Simulation summary

As measured, InAs (F-43m) has a volume of 27.79 Å³/atom (diffraction). Within vdW-DF-cx, InAs (indium arsenide) is found to have an average volume per atom of 28 Å3/atom.
In₅Ga₃Sb₈ [I4̄m2] was studied in PET-OMat-S (machine-learned potential), where its average volume per atom equals 34 Å3/atom.
Ce₃Ga₃Ge₂O₁₀S₃ [P6̄2c] was studied in LAK, where its average volume per atom equals 16 Å3/atom.
Within vdW-DF2, TaNbAs2 [Imm2] (+2.4% biaxial strain in the (001) plane) is found to have an average volume per atom of 20 Å3/atom.
ScHfRuFe [F4̄3m] was studied in HSE06, where its average volume per atom equals 16 Å3/atom.
Within PET-OMAD-S (machine-learned potential), ZnInGa [P4/nmm] is found to have an average volume per atom of 19 Å3/atom.
Within LDA, MgZnO₂ [P6̄m2] (+2.4% uniaxial strain along [1-100]) is found to have an average volume per atom of 11 Å3/atom.
Within r²SCAN, MgAuGe [F4̄3m] is found to have an average volume per atom of 20 Å3/atom.
PbGe2SSe2 [Imm2] was studied in PBEsol, where its average volume per atom equals 23 Å3/atom.
RbNaIn₂I₈ [P3̄] was studied in r²SCAN+rVV10, where its average volume per atom equals 43 Å3/atom.
Within Stillinger-Weber (force field), CdHgSSe [I4̄m2] is found to have an average volume per atom of 26 Å3/atom.
In experiments on unstrained BaSi2 (P-3m1), the volume is 25.20 Å³/atom (diffraction). SrSi2-type barium disilicide (-1% biaxial strain in the (111) plane) was studied in r²SCAN, where its average volume per atom equals 25 Å3/atom.
Within PBEsol, RbLiSnF₆ [P312] is found to have an average volume per atom of 17 Å3/atom.
ZnCdSSe [Cm] (+0.5% biaxial strain in the (001) plane) was studied in Stillinger-Weber (force field), where its average volume per atom equals 24 Å3/atom.
Within r²SCAN+rVV10, Pd6TeO8 [Fm-3m] is found to have an average volume per atom of 15 Å3/atom.
GeSiO4 [P1] was studied in MACE-MPA-0 (machine-learned potential), where its average volume per atom equals 19 Å3/atom.